3R-NbS2 in R3m by r2SCAN+rVV10 => shear modulus 31.0 GPa, Young's modulus 77.5 GPa, Poisson ratio 0.25, density 4.40 g/cm³, universal anisotropy index 5.5; vs experimental value: density = 4.4 g/cm³ (rhombohedral, 298 K)
ordered Cu4Sn0.5Ge0.5 in P422, uniaxial strain ε = +0.5% along [110] by DFT-r2SCAN => mean transverse strain -0.168 %
B1 K3 Se3 in C2/c by DFT-HSE06 => theoretical band gap 3.15 eV
Fr1 Np2 O7 in P2/m by DFT-r2SCAN => sizes of spin moments (with spin-orbit coupling, Np) 0.38 μB
Cs1 F6 Sb1 in R-3 by DFT-HSE06 => electronic permittivity 2.00, refractive index 1.41, birefringence 0.012, reflectance below the gap 0.029, electronic polarisability 8.63 Å³ per formula unit; vs experimental value: refractive index = 1.4 (powder, at 589 nm, in the basal plane, grain immersion in white light)
C20H28MgNa2O26 in C2/m by r2SCAN+rVV10 => mean Bader charge (Na) 0.91 e, mean Bader charge (Mg) 1.78 e, mean Bader charge (H) 0.57 e, mean Bader charge (C) 0.68 e, mean Bader charge (O) -1.27 e
BaSrMgSi2O7 in P21, K on Ba's site, in the growth that favours it most by r2SCAN with HSE06 band edges (remark: further charges may be stable) => formation energy with Fermi level in mid gap -0.23 eV
Ba1 O3 Te1 in P2_1/m by DFT-r2SCAN => bulk modulus 48 GPa
Co2 Ga1 N1 Sr1 in Cmcm by DFT-r2SCAN => mean Bader charge (Sr) 1.40 e, mean Bader charge (Co) 0.07 e, mean Bader charge (Ga) -0.18 e, mean Bader charge (N) -1.36 e
C3H5BrCuN3S in P21/c by r2SCAN+rVV10 => elastic constant (C46) 0.2 GPa
MgAg5Zn4 in P4/mmm by DFT-r2SCAN => mean Bader charge (Mg) 1.56 e, mean Bader charge (Ag) -0.55 e, mean Bader charge (Zn) 0.30 e
Bi6 La2 Sn1 in C2/m by r2SCAN+rVV10 => volume 31.9 Å³/atom
Hf1 O2 in Pbcn, uniaxial strain ε = +1.5% along [001] by DFT-PBEsol => volume 12.2 Å³/atom; vs experimental value: unstrained Hf1 O2 (P21/c): volume = 11.53 Å³/atom (diffraction)
Na2Cu2Si4O11·2H2O in P-1 by DFT-r2SCAN => net magnetic moment 0.00 μB/atom
film of crystalline V3Al on a-HfSiO4, with 4.5 interfacial O atoms per nm² by DFT-r2SCAN (remark: a learned potential made the glass) => work function of the parted electrode 3.809 eV, unrelaxed work of separation 1.483 J/m²
cubic CoO(100) grown on tetragonal InGaAs2(001) [zincblende (100)] by r2SCAN+rVV10 with HSE06 band edges => valence offset (film less substrate) -1.33 eV, conduction offset (film less substrate) 1.72 eV